First-principles data

With HSE, we obtain for rhombohedral Ga<sub>2</sub>(PO<sub>4</sub>)F<sub>3</sub> in No. 146 a calculated minimum direct band gap of 5.66 eV.

Calculations on tetragonal Li<sub>2</sub>SbBr<sub>4</sub> in No. 139 with GGA-PBE yield a crystal density of 3.90 g/cm^3, an energy above the lowest-energy combination of other phases of 153 meV per atom, an E<sub>coh</sub> per atom of 2.62 eV atom⁻¹ and a Fermi-level density of states of 0.15 per eV per atom.

With r²SCAN, we obtain for CsMgAuSe2 in Cmme a crystal density of 5.62 g/cm^3, an energy above the lowest-energy combination of other phases of -16 meV per atom and an E<sub>coh</sub> per atom of 3.32 eV atom⁻¹.

With r2SCAN+rVV10, we obtain for trigonal zirconium monobromide (ZrBr) in No. 164 an average volume per atom of 24.6 A^3/atom. In the lab, ZrBr (R-3m) shows a volume of 24.86 Å³/atom (diffraction).